r2SCAN+rVV10 gives C₁₂H₁₀ClNO₂Ru in No. 2 a slope of Eg versus pressure of 1.4 meV/GPa, a calculated hydrostatic deformation potential of the gap (dE_g/dlnV) of -0.02 eV, a calculated dE_g^dir/d ln V of 0.14 eV and a bulk modulus of elasticity of 15.2 GPa.
r2SCAN meta-GGA gives RbCdZrF₇ in No. 63 a slope of Eg versus pressure of 69.0 meV/GPa, a calculated hydrostatic deformation potential of the gap (dE_g/dlnV) of -4.22 eV, a calculated dE_g^dir/d ln V of -4.22 eV and a bulk modulus of elasticity of 61.2 GPa.
r2SCAN meta-GGA predicts that cubic HfP₂O₇ in No. 205 has a slope of Eg versus pressure of 48.5 meV/GPa, a calculated hydrostatic deformation potential of the gap (dE_g/dlnV) of -6.92 eV, a calculated dE_g^dir/d ln V of -6.79 eV and a bulk modulus of elasticity of 143 GPa.
r2SCAN+U predicts that Sr₃FeNb₂O₉ in No. 2 has a slope of Eg versus pressure of -32.3 meV/GPa, a calculated hydrostatic deformation potential of the gap (dE_g/dlnV) of 4.74 eV, a logarithmic volume derivative of the magnetic moment of -0.09 and a bulk modulus of elasticity of 147 GPa.
r2SCAN+rVV10 predicts that Ag2HgGeTe2Se2 in C2 has a slope of Eg versus pressure of 174 meV/GPa, a calculated hydrostatic deformation potential of the gap (dE_g/dlnV) of -5.57 eV, a calculated dE_g^dir/d ln V of -5.57 eV and a bulk modulus of elasticity of 32.1 GPa.
r2SCAN meta-GGA predicts that SrAlB₃O₇ in No. 67 has a slope of Eg versus pressure of 13.0 meV/GPa, a calculated hydrostatic deformation potential of the gap (dE_g/dlnV) of -2.55 eV, a calculated dE_g^dir/d ln V of -2.55 eV and a bulk modulus of elasticity of 197 GPa.
r2SCAN meta-GGA gives K2NiP2 in Cmcm a slope of Eg versus pressure of -56.4 meV/GPa, a calculated hydrostatic deformation potential of the gap (dE_g/dlnV) of 1.51 eV, a calculated dE_g^dir/d ln V of 0.50 eV and a bulk modulus of elasticity of 26.7 GPa.
r2SCAN meta-GGA predicts that BaPdMoO₆ in No. 149 has a slope of Eg versus pressure of 5.3 meV/GPa, a calculated hydrostatic deformation potential of the gap (dE_g/dlnV) of -0.47 eV, a calculated dE_g^dir/d ln V of -0.50 eV and a bulk modulus of elasticity of 88.8 GPa.
r2SCAN+rVV10 predicts that NiCoP2S6 in C2 has a slope of Eg versus pressure of -39.8 meV/GPa, a calculated hydrostatic deformation potential of the gap (dE_g/dlnV) of 1.18 eV, a calculated dE_g^dir/d ln V of 1.16 eV, a logarithmic volume derivative of the magnetic moment of 0.09 and a bulk modulus of elasticity of 29.7 GPa.
r2SCAN+U predicts that Cu₇V₆O₁₉ in No. 2 has a slope of Eg versus pressure of -2.0 meV/GPa, a calculated hydrostatic deformation potential of the gap (dE_g/dlnV) of 0.31 eV, a calculated dE_g^dir/d ln V of 0.07 eV and a bulk modulus of elasticity of 151 GPa.
r2SCAN+rVV10 gives BaSb in No. 187 a slope of Eg versus pressure of 7.2 meV/GPa, a calculated hydrostatic deformation potential of the gap (dE_g/dlnV) of -0.22 eV and a bulk modulus of elasticity of 30.0 GPa.
r2SCAN meta-GGA predicts that Ba2Cu7(AsO4)6 in P-1 has a slope of Eg versus pressure of 14.3 meV/GPa, a calculated hydrostatic deformation potential of the gap (dE_g/dlnV) of -1.12 eV, a calculated dE_g^dir/d ln V of -2.06 eV, a logarithmic volume derivative of the magnetic moment of 0.08 and a bulk modulus of elasticity of 78.2 GPa.
r2SCAN+rVV10 predicts that CaLaCuTeS₂ in No. 63 has a slope of Eg versus pressure of 18.4 meV/GPa, a calculated hydrostatic deformation potential of the gap (dE_g/dlnV) of -0.77 eV, a calculated dE_g^dir/d ln V of -0.77 eV and a bulk modulus of elasticity of 42.1 GPa.
r2SCAN meta-GGA gives Fe₃VSe₄ in No. 81 a slope of Eg versus pressure of -42.0 meV/GPa, a calculated hydrostatic deformation potential of the gap (dE_g/dlnV) of 1.47 eV, a calculated dE_g^dir/d ln V of 1.18 eV, a logarithmic volume derivative of the magnetic moment of 0.19 and a bulk modulus of elasticity of 35.0 GPa.
r2SCAN meta-GGA gives rock-salt LiBr a slope of Eg versus pressure of 176 meV/GPa, a calculated hydrostatic deformation potential of the gap (dE_g/dlnV) of -4.90 eV, a calculated dE_g^dir/d ln V of -4.91 eV and a bulk modulus of elasticity of 27.9 GPa. In experiments on LiBr (Fm-3m), the bulk modulus is 23 GPa (298 K).
r2SCAN+U gives β-Sr₂VO₄ a slope of Eg versus pressure of 0.9 meV/GPa, a calculated hydrostatic deformation potential of the gap (dE_g/dlnV) of -0.07 eV, a calculated dE_g^dir/d ln V of -0.10 eV, a logarithmic volume derivative of the magnetic moment of 0.04 and a bulk modulus of elasticity of 75.0 GPa. In experiments on Sr2VO4 (I4/mmm), the bulk modulus is 135 GPa (powder, Vinet fit).
r2SCAN+rVV10 gives BaLu₂Se₄ in No. 62 a slope of Eg versus pressure of -51.9 meV/GPa, a calculated hydrostatic deformation potential of the gap (dE_g/dlnV) of 3.13 eV, a calculated dE_g^dir/d ln V of 3.13 eV and a bulk modulus of elasticity of 60.3 GPa.
r2SCAN+rVV10 gives C₁₃H₂₁NO₂ in No. 2 a slope of Eg versus pressure of -22.6 meV/GPa, a calculated hydrostatic deformation potential of the gap (dE_g/dlnV) of 0.25 eV, a calculated dE_g^dir/d ln V of -0.09 eV and a bulk modulus of elasticity of 11.0 GPa.